We ran r2SCAN meta-GGA on tetragonal hafnium titanate (I4_1/a) (remark: elastically unstable) and found that its elastic stiffness constant C11 is 414 GPa, its elastic stiffness constant C12 is 176 GPa, its elastic stiffness constant C13 is 120 GPa, its elastic stiffness constant C33 is 326 GPa, its elastic stiffness constant C44 is 35.4 GPa and its elastic stiffness constant C66 is -50.7 GPa.

We ran r2SCAN+rVV10 on the cubic CdSe(111)A/BaSe3(100) interface and found that its interface separation energy is 0.79 J/m^2, its shortest interatomic distance across the interface is 2.47 angstrom and its interface dipole potential is 0.00 eV.

When the junction between In0.3125Al0.6875N and GaN, coherently strained to (10−10)-oriented In0.3125Al0.6875N is calculated with HSE06 + spin-orbit coupling, the calculated band gap of In0.3125Al0.6875N is 2.994 eV and the calculated band gap of GaN is 3.043 eV.

When non-crystalline (ZrO2)0.486(HfO2)0.409(Ta2O5)0.105 is calculated with r2SCAN+rVV10 (remark: a learned potential made the glass), the mass density is 7.57 g/cm^3.

When BaCo2Al5 (Immm) is calculated with r2SCAN meta-GGA, the bulk elastic modulus is 60 GPa.

We ran r2SCAN meta-GGA on tetragonal Mn3FeCo4 (P4/mmm) and found that its Fe–Co nearest-neighbor distance is 2.44 angstrom and its Mn–Co nearest-neighbor distance is 2.46 angstrom.

We ran r2SCAN+rVV10 on triclinic BaAg2ThI8 (P-1) and found that its EFG tensor eigenvalue Vzz for Th is 12.6 ×10²¹ V/m², its η of the EFG at Th is 0.68, its Th NQCC (absolute value) is 946 MHz and its highest nuclear quadrupole resonance frequency of thorium is 264 MHz.

When Ge4Se3S (R-3m) is calculated with HSE06 hybrid DFT, the calculated smallest direct gap is 0.35 eV and the bandgap calculated with spin–orbit coupling (SOC) is 0.33 eV. In experiments on GeS0.25Se0.75 (alloy, Pnma), the band gap is 1.27 eV (nanostructure, diffuse reflectance).

We ran r2SCAN+U on ZnCr2O4 (Fd-3m) and found that its DOS effective mass md* of the conduction band is 1.2 m0, its NC (300 K) is 3.3e+19 cm⁻³, its energy offset of the next same-spin conduction band is 0.05 eV, its effective hole mass is 3.9 m0, its hole DOS mass mdh is 4.7 m0 and its effective density of states in the valence band at 300 K is 2.6e+20 cm⁻³.

We ran r2SCAN+rVV10 on the InGaSb2(001) [zincblende (100)]/AgInTe2(001) interface, coincidence cell 4 and found that its shortest interatomic distance across the interface is 2.72 angstrom.

We ran r2SCAN+U on triclinic Fe7Ti5O18 (P1) and found that its modulus of rigidity (G) is 70.9 GPa, its modulus of elasticity in tension is 189 GPa, its lateral contraction ratio ν is 0.33, its ρ is 4.83 g/cm^3, its bulk modulus of elasticity is 187 GPa and its universal anisotropy factor AU is 0.18.

We ran r2SCAN meta-GGA on monoclinic WPd4Pt (P2/m) and found that its interband part of Im ε(ω) at a photon energy of 3 eV is 16 and its interband part of Im ε(ω) at a photon energy of 5 eV is 6.5.

When substitutional zinc on the magnesium site (site 4 of 4) in monoclinic Ca3Mg7Ag4 (C2/m) (1 in 21) is calculated with MACE-MPA-0 (machine-learned potential), the substitution energy E_sub is -0.1 eV.

When Ca3Fe2Cu2As4 (P2/c) is calculated with r2SCAN meta-GGA, the calculated energy band gap is 0.0 eV.

We ran r2SCAN meta-GGA on orthorhombic Ti5Ta5P6 (Amm2) and found that its interband part of Im ε(ω) at a photon energy of 3 eV is 18 and its interband part of Im ε(ω) at a photon energy of 5 eV is 11.

We ran r2SCAN+rVV10 on the Ni5Ge3(001)/AlP(110) interface (remark: this method failed a lab check: work of separation) and found that its interface separation energy is 2.05 J/m^2.

When triclinic SrWN3 (P1) (at 600 K) is calculated with r2SCAN meta-GGA, the third-order force as a percentage of the second-order force for classical thermal displacements is 20, the percent 4-phonon contribution to τ⁻¹ of heat-carrying phonons is 13 and the coherences' conductivity κC as a percentage of total lattice thermal conductivity is 9.

We ran HSE06 hybrid DFT on monoclinic TaP4 (C2/c) and found that its DOS near EF (about ±0.2 eV) is 0.285 states/eV per atom.

When free holes in rhombohedral rhodium(III) fluoride (R-3c) is calculated with r2SCAN + spin-orbit coupling (remark: The undoped crystal's own electrons and holes change the coefficient by 10 μV/K or more up to 10¹⁸ per cm³ at 900 K, and the second set's often at heavier doping and lower temperature too. Those values hang on the gap, and on giving electrons and holes the same relaxation time. r2SCAN usually makes a gap too narrow. HSE06 gives these bands a gap of 3.12 eV), the S at carrier concentration 1e+18 cm⁻³ and T = 600 K is 811 uV/K, the S at carrier concentration 1e+19 cm⁻³ and T = 600 K is 613 uV/K, the S at carrier concentration 1e+20 cm⁻³ and T = 600 K is 417 uV/K and the S at carrier concentration 1e+21 cm⁻³ and T = 600 K is 234 uV/K.

When tetragonal LaNi2SnSb (P4/nmm) is calculated with r2SCAN meta-GGA, the Sb 5p partial density of states at the Fermi level per eV per Sb atom is 0.33.

When tetragonal Y3ZrZn4 (P4/mmm) is calculated with r2SCAN meta-GGA (remark: metallic, and in good metals electrons carry most of the heat), the K/G is 2.00, the longitudinal sound velocity vL is 4.54 km/s, the S-wave velocity VS is 2.49 km/s, the average speed of sound is 2.78 km/s, the Debye temperature θD is 297 K and the amorphous limit of the lattice thermal conductivity is 0.69 W m⁻¹ K⁻¹.

When monoclinic K2Cd3Cl8 (C2/m) is calculated with r2SCAN+rVV10, the energy above the convex hull is 26 meV/atom, the cohesive energy per atom is 2.96 eV/atom and the ρ is 3.14 g/cm^3.

We ran GGA-PBEsol on PdAu4Ag3 (I4/mmm) and found that its DOS near EF (about ±0.2 eV) is 0.307 states/eV per atom, its GH is 36.06 GPa, its E_VRH is 100.5 GPa, its elastic modulus C11 is 184.4 GPa, its elastic modulus C12 is 140.0 GPa and its elastic modulus C13 is 144.5 GPa.

When rhombohedral LuCuO2 (R-3m) (+1% biaxial strain in the (10-10) plane) is calculated with HSE06 hybrid DFT, the calculated lowest direct band-gap energy E_dir is 4.114 eV, the ΔE vs. the undeformed cell is 2.580 meV/atom and the average in-plane normal stress (+ tensile, − compressive) is 2.781 GPa.